Calculated properties

formula; symmetry; case; theory; remark; result; experiment
Ca2PdPt3Zn4; P-4m2; -; r2SCAN meta-GGA; -; "width of the hyperbolic frequency range 0.00 eV; interband ε2 averaged over 800–2500 nm 40"; -
hexagonal K1 Nb1 Se2; P63/mmc; -; r2SCAN meta-GGA; -; incompressibility 64 GPa; -
TiTaTe4; P2/m; -; r2SCAN+rVV10; -; "L* 61; CIELAB a* 0.00; b* -4; chroma C* 4"; -
La6Te4SO; C2/m; at 2 GPa; r2SCAN meta-GGA; -; volume per atom 28.6 Å³ per atom; -
chalcopyrite zinc germanium arsenide; I-42d; -; HSE06 hybrid DFT; -; "calculated direct gap Eg^dir 1.04 eV; calculated Eg (with SOC) 0.95 eV"; band gap 1.15 eV, band gap 1.15 eV (chalcopyrite, at Γ)
rhombohedral Br2 F1 Pm1; R3m; -; r2SCAN+rVV10 shifted to the HSE06 gap; 4f levels left out; "absorption threshold for vertical transitions at α = 1 μm⁻¹ 5.12 eV; calculated optical absorption onset relative to Eg 0.33 eV; absorption threshold for vertical transitions at α = 10 μm⁻¹ 6.14 eV; optical absorption coefficient for vertical transitions at a wavelength of 589 nm 0.00 per μm; theoretical maximum power conversion efficiency of a 0.5 μm thick solar cell from direct absorption 0.0 %"; -
rhombohedral Co4 Ga3 Nb1; R-3m; -; r2SCAN meta-GGA; -; net spin moment 0.32 μB per atom; -
rhombohedral Cu6 O12 W1; R-3; (0001) slab; r2SCAN meta-GGA; -; specific surface energy 0.00 J/m²; -
cubic AlN (aluminum nitride); F-43m; point defect Be_Al; r2SCAN with HSE06 band edges; further charges may be stable; "zero-phonon line for electron capture in charge state 0 2.99 eV; lattice relaxation energy for electron capture by the 0 charge state 1.14 eV; average vibrational quantum for electron capture by a centre of charge 0 64 meV; lower-bound estimate of the Huang–Rhys parameter S for electron trapping in charge state 0 17.9; classical barrier height Eb for radiationless electron capture at defect charge 0 0.75 eV; emission peak energy for radiative electron capture in charge state 0 1.85 eV"; -
trigonal C1 Ge3 Si8; P3m1; -; r2SCAN meta-GGA; -; calculated bandgap energy 0.00 eV; -
rocksalt scandium arsenide; Fm-3m; -; HSE06 + SOC; -; "Seebeck coefficient at zero doping and 300 K with 1/τ(E) ∝ DOS(E) -2 uV/K; Seebeck coefficient at zero doping and 600 K with 1/τ(E) ∝ DOS(E) -3 uV/K; Seebeck coefficient at zero doping and 900 K with 1/τ(E) ∝ DOS(E) -4 uV/K"; -
triclinic Br1 F8 H2 Sr1; P-1; -; HSE06 hybrid DFT; -; calculated bandgap energy 2.21 eV; -
hexagonal chromium disilicide; -; -; r2SCAN + SOC; The undoped crystal's own electrons and holes change the coefficient by 10 μV/K or more up to 10¹⁹ per cm³ at 600 K and up to 10²⁰ at 900 K, and the second set's often at heavier doping and lower temperature too. Those values hang on the gap, and on giving electrons and holes the same relaxation time. HSE06 gives these bands a gap of 1.37 eV; "Seebeck coefficient at zero doping and 300 K with 1/τ(E) ∝ DOS(E) -200 uV/K; Seebeck coefficient at zero doping and 600 K with 1/τ(E) ∝ DOS(E) -54 uV/K; Seebeck coefficient at zero doping and 900 K with 1/τ(E) ∝ DOS(E) 23 uV/K"; -
coloradoite (mercuric telluride); -; uniaxial strain ∥ [111]: +2%; PET-OMAD-S+D3(BJ) (machine-learned potential); without LO-TO splitting; highest Γ-point phonon frequency 120 1/cm; HgTe (zinc blende, F-43m): highest zone-centre phonon 116 cm⁻¹ (film, 1.5 K, resonant Raman scattering)
TaRuGe; Ima2; -; r2SCAN meta-GGA; -; density of states at the Fermi level with spin-orbit coupling 0.52 per eV per atom; -
monoclinic As3 O9 Y1; Cc; -; r2SCAN meta-GGA; without LO-TO splitting; highest Γ-point phonon frequency 1019 1/cm; -
orthorhombic Cd1 Hg1 Mg1 Se3; Imm2; -; DFT (PBEsol); -; "frequency of the lowest Γ-point optical mode (negative values denote imaginary frequencies) 27.95 1/cm; direction-averaged lattice contribution to the thermal conductivity at 300 K 1.618 W/m·K; direction-averaged lattice contribution to the thermal conductivity at 300 K with every element isotopically pure 1.637 W/m·K"; -
CaO2; C2/c; -; r2SCAN meta-GGA; -; "high-frequency dielectric constant 3.19; lattice contribution to the static dielectric constant 5.08; index of refraction 1.79; birefringence magnitude 0.197; below-gap reflectance 0.080; electronic contribution to the polarizability 3.82 Å³ per formula unit"; CaO2 (tetragonal, I4/mmm): refractive index 1.895 (at 589 nm)
orthorhombic Au3 Cu4 Ga1; Immm; -; r2SCAN meta-GGA; -; "spectral reflectance R(λ) at 450 nm 54 %; spectral reflectance R(λ) at 550 nm 62 %; spectral reflectance R(λ) at 633 nm 74 %; spectral reflectance R(λ) at 650 nm 77 %"; -
hexagonal ZnO (zinc(II) oxide); P63mc; point defect V_O, 2b site (1/3, 2/3, 0.29), under the growth conditions most favorable for the defect; r2SCAN with HSE06 band edges; further charges may be stable; "ΔEf(q = +2) with the Fermi energy at the VBM -2.17 eV; ΔEf(q = +1) with the Fermi energy at the VBM -0.46 eV; ΔEf(q = 0) with the Fermi energy at the VBM 0.75 eV"; -
ZnAl2O4 spinel; Fd-3m; interstitial Zn; HSE06 hybrid DFT; further charges may be stable; "ε(2+/+) − Ev 5.34 eV; Ec − ε(2+/+) 0.64 eV; ε(+/0) − Ev 5.42 eV; Ec − ε(+/0) 0.57 eV"; -
Mg2Rh5Ge; Pbam; -; r2SCAN meta-GGA; -; "spectral reflectance R(λ) at 450 nm 61 %; spectral reflectance R(λ) at 550 nm 60 %; spectral reflectance R(λ) at 633 nm 62 %; spectral reflectance R(λ) at 650 nm 62 %"; -
hexagonal O2 Sc2 Se1; P63/mmc; -; r2SCAN meta-GGA; -; "phonon cutoff frequency 629 1/cm; centroid of the phonon DOS 305 1/cm; Debye temperature from the mean lattice vibrational frequency 585 K; maximum phonon gap 0 1/cm; energy of zero-point lattice vibrations 56.7 meV/atom; specific heat cv at 298 K 0.510 J/g·K"; -
monoclinic Ge3 Hf1 Pt2; Pm; -; DFT (PBEsol); without LO-TO splitting; highest Γ-point phonon frequency 244 1/cm; -
La2Au4Al3Ge; P-4m2; -; r2SCAN meta-GGA; -; "width of the hyperbolic frequency range 0.00 eV; interband ε2 averaged over 800–2500 nm 28"; -
orthorhombic Al1 Pb2 S5 Sn1; Cmc21; -; r2SCAN meta-GGA; -; "average volume of lead atoms by Bader partitioning 24.2 Å^3; average volume of aluminum atoms by Bader partitioning 5.2 Å^3; average volume of tin atoms by Bader partitioning 17.9 Å^3; average volume of sulfur atoms by Bader partitioning 28.3 Å^3"; -
TlBa2InO5; Ima2; -; HSE06 hybrid DFT; -; calculated bandgap energy 1.42 eV; -
monoclinic Rh1 Te5 Y6; C2/m; -; HSE06 hybrid DFT; -; calculated bandgap energy 0.00 eV; -
CaAg3Zn2; Cmcm; -; r2SCAN meta-GGA; -; volume per atom 19.8 Å³ per atom; -
trigonal Li1 Na1 S2 Zn1; P3m1; -; WC; -; volume per atom 18.0 Å³ per atom; -
ZnOs2O6; P42/mnm; -; r2SCAN meta-GGA; -; energy offset ΔE to the next same-spin valence band 0.00 eV; -
rhombohedral Hf4 Ir2 Mn1 Re1; R-3m; -; r2SCAN meta-GGA; -; ΔEf -0.71 eV atom⁻¹; -